DFT results

Calculations on a substitutional lead impurity at the thallium site in thallium copper tantalum sulfide (Tl3Cu3Ta2S8) (C2) (Wyckoff 4c, x = 0.18, y = 0.51, z = 0.21) with r2SCAN+rVV10 with HSE06 band edges yield a number of unpaired electrons in the +1 charge state of 0.00, a number of unpaired electrons in the 0 charge state of 1 and a number of unpaired electrons in the -1 charge state of 0.00.
With DFT-r2SCAN, we obtain for Sn-119 Mossbauer data on Y-Zn-Sn compound Y2Zn6Sn3 (P-62m) a tin isomer shift referenced to SnO2 or CaSnO3 of 1.74 mm/s, a ΔEQ(Sn) of -0.55 mm/s, an EFG Vzz (Sn) of 6.56 ×10²¹ V/m² and an asymmetry parameter of the electric field gradient at Sn of 0.22.
Calculations on calcium indium selenide (CaInSe2) (P4/mmm) with r2SCAN+rVV10 yield a B0 of 56 GPa.
With r2SCAN+U and HSE06, we obtain for Mg2NiTa2O8 (C2/c) an ε(0) of 13.4.
Calculations on potassium sodium antimonide (KNa2Sb) (Fm-3m) (temp. 300 K) with r2SCAN+rVV10 yield a phonon frequency below which 50% of the heat is carried for a grain size of 100 nm of 57 cm⁻¹ and a phonon frequency below which 90% of the heat is carried for a grain size of 100 nm of 131 cm⁻¹.
Experimentally, TiCl3 (P63/mcm) has a refractive index of 1.85 (at 700 nm, optical interference during film growth). With r2SCAN+U+rVV10 shifted to the HSE06 gap, we obtain for titanium chloride (TiCl3) (C2/m) a static index of refraction (electronic only) of 1.93, an optical dielectric constant of 3.73, a real refractive index (589 nm) of 2.00, a Δn (long-wavelength limit) of 0.138, a Δn(589 nm) of 0.185 and a direct-transition absorption onset at α = 1 × 10⁴ cm⁻¹ of 2.66 eV.
With DFT-r2SCAN, we obtain for the (01-11) facet of barium tetragermanate-type BaSi4O9 (P321) (outermost layer O, subsurface SiO2, BaSiO3, SiO2, SiO, SiO2, BaSiO3, SiO2, O, O and Si2O2 and, on the other side, outermost layer O, subsurface Si2O2) a mean surface excess energy per unit area of 1.36 J m-2 and a mean surface stress (fxx + fyy)/2 (tension positive) of -0.2 N/m.
In experiments on YbFeO3 (Pnma), the volume is 11.01 Å³/atom (diffraction). Calculations on orthoferrite YbFeO3 with RPBE yield an average volume per atom of 11.5 Å³ per atom.